Within DFT (r2SCAN), defect chalcopyrite HgGa2S4 (space group I-4) is found to have an atomic volume of 22.9 Å³ per atom. In experiments on it, the volume is 22.21 Å³/atom (diffraction). Mg2SiO4 (space group No. 227) (under 7.5 GPa pressure) was studied in vdW-DF-C09, where its computed minimum direct band gap equals 5.174 eV. When Mg2SiO4 (forsterite, Pnma) at ambient pressure is measured, the band gap is 7.8 eV. CsZnSiTe3 (space group C2/m) was studied in DFT-PBEsol, where its volumetric mass density equals 5.04 g/cm3. Within DFT-PBEsol, EuOI (space group P4/nmm) is found to have a computed E_g (Hubbard-I, 4f bands excluded) of 3.4 eV. Mn2LiO4 (space group No. 74) was studied in r²SCAN+U, where its volumetric mass density equals 4.26 g/cm3 and its energy above the lowest-energy combination of other phases equals 2 meV per atom. Experiment gives Mn2LiO4 (spinel, Fd-3m) a density of 4.2 g/cm³ (theoretical density). Fe2O5As (space group No. 141) was studied in r²SCANh, where its atomic volume equals 12.0 Å³ per atom. Cr4InCuS8 (space group No. 216) was studied in DFT (r2SCAN), where its highest magnetic moment on any atom equals 2.70 μB, its spontaneous magnetization equals 0.00 T and its magnetic energy difference ΔE = E_other − E_FM (lowest-energy other order) equals -3 meV per magnetic atom. Experiment gives Cr4InCuS8 (F-43m) an ordered moment of 2.54 μB (A-site ordered spinel (breathing pyrochlore), for Cr, 2 K, powder neutron diffraction). A (0001) slab of Ni3Hf (space group No. 194) (film 8.6 angstroms in thickness) was studied in DFT (r2SCAN) (remark: doubtful), where its DOS within ~0.2 eV of E_F equals 0.609 states/eV per atom. AlZrPt2 (space group No. 194) was studied in PBEsol with the coupling to phonons, where its γ equals 8.28 mJ/(mol K²). Within DFT (r2SCAN), AlLiGeO4 (space group No. 74) is found to have a compression modulus of 189 GPa. Within r²SCAN+rVV10, SnBeNaF7 (space group No. 14) is found to have an E_f of -3.00 eV per atom. SiAs2S5 (space group No. 113) was studied in r²SCAN+D4, where its magnetic moment equals 0.00 μ_B/atom. Within DFT (r2SCAN), ordered IrGe0.25Si0.75 (space group No. 6) is found to have a compression modulus of 201 GPa. cubic Laves phase Al2U was studied in DFT (r2SCAN), where its magnetic moment equals 0.00 μ_B/atom. Within DFT (r2SCAN), Au2SrSi2 (space group No. 129) is found to have an E_f of -0.49 eV per atom. Within r²SCAN+rVV10, NbAuTl2O4 (space group No. 12) is found to have a magnetic moment of 0.00 μ_B/atom.